DFT results

According to PBEsol, MoW₃N₄ (P6̄m2, hexagonal) has a softest optical mode frequency at q = 0 (negative if unstable) of 68.97 cm⁻¹.

According to r²SCAN, ErAsSe (Pnma, orthorhombic) has a Vzz(As) of -31.9 ×10²¹ V/m², an As-site field-gradient asymmetry parameter of 0.19, an abs(CQ) for As of 240 MHz, a frequency of the uppermost As NQR line of 121 MHz, a Vzz(Se) of -3.99 ×10²¹ V/m² and a Se-site field-gradient asymmetry parameter of 0.28.

At the r2SCAN+rVV10 level, AgSc5Te8 (F-43m) shows an average QTAIM atomic volume of Ag of 25.0 Å^3, an average QTAIM atomic volume of Sc of 12.4 Å^3 and an average QTAIM atomic volume of Te of 44.1 Å^3.

At the PBEsol level, In₂YRbCl₆ (R3, rhombohedral) (remark: doubtful) shows a CBM effective mass of 2.17 m_0.

At the PBE0 level, AgTe (Pnma) shows a lattice parameter a of 20.360 Å, a b-axis length of 8.914 Å and a unit-cell edge length c of 4.735 Å. When it is measured, a = 20.1, b = 8.882, c = 4.614 Å (diffraction, on the paper's own axes).

According to HSE06, Li₂FrH₃ (Cmcm, orthorhombic) has a calculated band-gap energy of 4.25 eV.

According to r2SCAN+rVV10, Ag2MnSnSe4 (Pmn21) has an rms vibrational amplitude of silver along a single axis at T = 298 K of 0.211 Å, an rms vibrational amplitude of manganese along a single axis at T = 298 K of 0.153 Å, an rms vibrational amplitude of tin along a single axis at T = 298 K of 0.128 Å and an rms vibrational amplitude of selenium along a single axis at T = 298 K of 0.152 Å.

At the r²SCAN level, GaCuSc (P6₃/mmc, hexagonal) shows a partial DOS of Sc 3d states at EF per eV and Sc atom of 0.72, a partial DOS of Cu 3d states at EF per eV and Cu atom of 0.13, a partial DOS of Ga 4s states at EF per eV and Ga atom of 0.010 and a partial DOS of Ga 4p states at EF per eV and Ga atom of 0.39.

At the r²SCAN level, Hf₅Si₃ (I4/mcm, tetragonal) shows a mean Bader effective charge QB of Hf of 1.09 e and a mean Bader effective charge QB of Si of -1.82 e.

According to r2SCAN with HSE06 band edges, an oxygen dopant on a fluorine site in TiBaF₆ (R3̄m, rhombohedral) has a PL band width W(300 K) for hole capture by the -1 state of 0.89 eV.

According to PET-OMat-S (machine-learned potential), Zn₄HgS₄Se (Imm2, orthorhombic) has a softest optical mode frequency at q = 0 (negative if unstable) of 29.93 cm⁻¹, a lattice thermal conductivity at 300 K, averaged over x, y and z of 3.299 W m⁻¹ K⁻¹ and a mean phonon thermal conductivity κph at 300 K, excluding phonon-isotope scattering of 3.389 W m⁻¹ K⁻¹.

At the r²SCAN level, BaLaCu2Ge2 (P-3m1) shows an elastic shear modulus of 33.6 GPa, a Young's modulus of 85.9 GPa, a Poisson's ratio of 0.28, a theoretical density of 6.31 g/cm3, an inverse volume compressibility of 63.6 GPa and an A^U of 0.04.

At the r2SCAN+D3(BJ) level, ZrS₂ (R3̄m, rhombohedral) (under 1 GPa pressure) shows a softest optical mode frequency at q = 0 (negative if unstable) of 165.0 cm⁻¹.

According to HSE06, an antimony dopant on a tellurium site in Bi₂WO₁₀Te₂ (C2/c, monoclinic) has an E(1+/1-) - E_VBM of 1.39 eV and an E_CBM - E(1+/1-) of 2.52 eV.

At the r²SCAN level, alpha-NaAlO2 (R-3m) (at 300 K) shows a median mean free path Λ of thermal energy carriers of 14 nm, a median phonon group velocity (heat-carrying modes) of 4.9 km/s and a τ_median of heat-conducting phonons of 3.4 ps.

At the r2SCAN+D3(BJ) level, Ti₂TaS₂Se₄ (Cm, monoclinic) ((001)-plane biaxial strain: -1%) shows a density of states N(E) averaged over approximately EF ± 0.2 eV of 0.404 states/eV per atom, a strain energy per atom of 2.253 meV per atom and an average of the two in-plane principal stresses (tension taken as positive) of -1.691 GPa.

According to r²SCAN, SrAgPtSi2 (I-4m2) has an ab-plane electron-phonon resistivity at 300 K of 27.35 μΩ cm, a phonon-limited electrical resistivity ρc at 300 K of 17.37 μΩ cm, an EPC constant λ of 0.533 and a conduction-electron mean free path at 300 K of 6.357 nm.

At the r2SCAN+rVV10 level, Tl2PtCl6 (Fm-3m) shows a convex hull distance ΔE_hull of 0.0 meV per atom, an E_coh of 3.12 eV/atom, a theoretical density of 5.95 g/cm3 and a formation energy E_f calculated with spin–orbit coupling (SOC) of -1.004 eV/atom. Measurements on it find a density of 5.76 g/cm³ (290 K).

At the PBEsol level, SnAgSc (F4̄3m, cubic) shows a mean atomic volume of 22.1 Å^3/atom. As measured, SnAgSc (P-62m) has a volume of 20.94 Å³/atom (293 K, diffraction).

At the HSE06 level, AmMn₄LaCa₂O₁₂ (Pm, monoclinic) shows a max abs(m) in Am atomic spheres of 5.42 μ_B and a max abs(m) in Mn atomic spheres of 3.15 μ_B.

According to r2SCAN+U, FeP₃O₁₁ (C2/c, monoclinic) has a net magnetic moment μ of 0.00 μB/atom.

According to r2SCAN+rVV10, a-B–C (60 at.% B and 40 at.% C, 1.971 g/cm3) (remark: a learned potential made the glass) has a Young's modulus of 207.758 GPa, an average coordination number of 4.057, an average nearest-neighbor bond length of 1.654 Å, a ΔEf of 0.385 eV/atom and a scalar pressure of -5.522 GPa.

At the PET-OMat-S (machine-learned potential) level, Co₂TaTiSi₂ (Amm2, orthorhombic) (under biaxial strain of -3.6% in the (010) plane, other dimensions fixed) shows a softest optical mode frequency at q = 0 (negative if unstable) of 123.9 cm⁻¹.

At the r2SCAN with HSE06 band edges level, a fluorine dopant on an oxygen site in V₂CaO₆ (C2/m, monoclinic) (4i site at (0.09, 0, 0.73), under the growth conditions most favorable for the defect) (remark: further charges may be stable) shows a ΔHf (EF = E_VBM + Eg/2) of 0.12 eV.